Computed values

TiRuSi (space group Pnma) by mBEEF (remark: doubtful: the average over energy may be far from the value at the Fermi level itself, and can even change the other way) → density of states within about 0.4 eV of the Fermi level 0.436 states/eV per atom
TiVO4 (space group Cm) by r2SCAN+U → switching barrier upper bound 660 meV/atom
Ta6WAl (space group Pm-3) by r2SCAN meta-GGA → field gradient Vzz (Ta) -26.0 ×10²¹ V/m², field gradient's asymmetry (Ta) 0.78, quadrupole coupling size (Ta) 1993 MHz, highest NQR line (Ta) 400 MHz, field gradient Vzz (W) 0.00 ×10²¹ V/m², field gradient Vzz (Al) 0.00 ×10²¹ V/m²
R-3c Ba3W2O9(11-23) on R-3c PrAlO3(11-20) by r2SCAN+rVV10 → work of separation 1.31 J/m², shortest distance across 1.83 Å, interface dipole -1.15 eV
cubic TbH3 by r2SCAN meta-GGA → shear modulus 33.3 GPa, Young's modulus 90.0 GPa, Poisson ratio 0.35, density 7.75 g/cm³, hydrostatic bulk modulus 102 GPa, universal anisotropy index 88 [lab value: TbH3 (P-3c1): bulk modulus = 81 GPa (compression without pressure medium); TbH3 (hexagonal, P-3c1): density = 6.81 g/cm³]
Ba4LaBi3O12 (space group Im-3m) by r2SCAN meta-GGA → field gradient Vzz (Ba) 2.28 ×10²¹ V/m², field gradient's asymmetry (Ba) 0.00, quadrupole coupling size (Ba) 13.0 MHz, highest NQR line (Ba) 6.51 MHz, field gradient Vzz (La) 0.00 ×10²¹ V/m², field gradient Vzz (Bi) -30.6 ×10²¹ V/m²
β-MgMoO4 (space group C2/m), molybdenum interstitial (Mo(i)), in the growth that favours it most by r2SCAN with HSE06 band edges → formation energy with Fermi level in mid gap 3.11 eV
β-CaB4O7, boron vacancy (V(B)), site 4b at 0.25 0.82 0.02, in the growth that favours it most by r2SCAN with HSE06 band edges (remark: further charges may be stable) → formation energy with Fermi level at valence band top (charge -3) 12.72 eV
Ag2MgSiS4 (space group I-4), Ni on Mg's site by r2SCAN with HSE06 band edges (remark: further charges may be stable) → unpaired electrons (charge +1) 3, unpaired electrons (charge 0) 2, unpaired electrons (charge -1) 1
Na2SrZrCl8 (space group P2/m) by r2SCAN+rVV10 → distance to the next valence band 0.05 eV
Ba2SrZn2Ga2 (space group R-3m) by r2SCAN+rVV10 → field gradient Vzz (Zn) 8.93 ×10²¹ V/m²
CaAlGeCl7 (space group P3) by r2SCAN+rVV10 → volume 31 Å³ per atom
Ca2NiRhGe2 (space group P-4m2) by r2SCAN meta-GGA → reflectance (450 nm) 43 %, reflectance (550 nm) 45 %, reflectance (633 nm) 47 %, reflectance (650 nm) 47 %
AgZn2AlSe4 (space group I-42m) by r2SCAN meta-GGA → largest shear thickness coupling k2 0.4 %, largest clamped film e31f 0.10 C/m², largest harvesting figure 0.1 GPa
BaAuAs (space group P-6m2) by DFT-LDA → density of states within about 0.4 eV of the Fermi level 0.280 states/eV per atom
Co2Al2Si (space group P-4c2) by r2SCAN meta-GGA → density 5.36 g/cm³, energy above competing phases 183 meV/atom, cohesive energy 4.56 eV/atom, states at Fermi level 0.27 per eV per atom